Simulation summary

## TaGe in P6_3/mmc, #194
r2SCAN results
V/N: 21.8 Å³/atom

## beta-HgS in F-43m, #216
PET-MAD-S 1.6 (machine-learned potential) results
K0: 54 GPa
experiment: HgS (cinnabar): bulk modulus 19.4 GPa (isothermal, powder XRD)

## Ga3P2As in I-4m2
PBEsol results
softest optical mode frequency at q = 0 (negative if unstable): 82.10 1/cm
average κL at room temperature: 37.05 W/(m K)
phonon thermal conductivity κph in the plane normal to c at room temperature: 40.92 W/(m K)
average lattice thermal conductivity of the isotopically pure crystal at room temperature: 38.19 W/(m K)

## Fe4Zn4N7 in F-43m, #216
the learned potential PET-OMATPES, at its own relaxed structure and not DFT's results
equilibrium volume predicted by a machine-learned interatomic potential: 10.82 Å³/atom
MLIP formation energy (MLIP-relaxed structures): 0.102 eV atom⁻¹
MLIP energy above competing phases (MLIP-relaxed structures): 118 meV/atom

## antifluorite Li2Se in Fm-3m, #225
PBE results
calculated band gap: 2.98 eV

## GeBr2 in Pnnm, #58
r²SCAN, averaged at 300 K results
mean hole effective mass mh*: 0.57 m_0

## RbYS2 in R-3m
LDA results
calculated band gap: 2.00 eV
experiment: RbYS2 (R-3m): band gap 4.04 eV (doped, band edge in photoluminescence excitation)

## GaS in R-3m, #166, sheet, 1 layer
r²SCAN+D3(BJ) results
cleavage energy: 0.26 J m⁻²